SiIBr [Pnma] was studied in r²SCAN+D4, where its static k value equals 4.9.
Within r2SCAN, Bi2Ge3O9 [P63/m] is found to have a static k value of 10.8. Measurements on it find a static permittivity of 9.7 (polycrystal, microwave dielectric measurement).
Within LDA, Ge3Si3N8 [Imm2] is found to have a static k value of 13.9.
Within PBEsol, HfO2 [P21/c] (on the lattice of TiO2) is found to have a static k value of 14.1. When HfO2 (phase not stated) is measured, the static permittivity is 25 (gate dielectric).
elpasolite Cs2LiLaCl6 [Fm-3m] (+2.25% shear strain between [001] and [110]) was studied in PBEsol, where its static k value equals 11.4.
LiNbS2 [R3m] was studied in r2SCAN, where its static k value equals 16.3.
CsICl [I4/mmm] was studied in r²SCAN+rVV10, where its static k value equals 7.6.
ordered Cs$_{0.5}$Na$_{0.5}$AcO$_{2}$ [P3m1] was studied in PBEsol, where its static k value equals 20.8.
Rb$_{3}$Lu$_{2}$(PO$_{4}$)$_{3}$ [C2/c] was studied in r2SCAN, where its static k value equals 9.2.
TlF [F$\bar{4}$3m] was studied in r²SCAN+rVV10, where its static k value equals 7.7.
Bi2SeS2 [Pnma] was studied in PBEsol (remark: doubtful), where its static k value equals 64.6.
Within PBEsol, ordered Ge$_{0.5}$Si$_{2.5}$N$_{4}$ [R$\bar{3}$m] ((0001) biaxial strain, ε = -1%) is found to have a static k value of 12.9.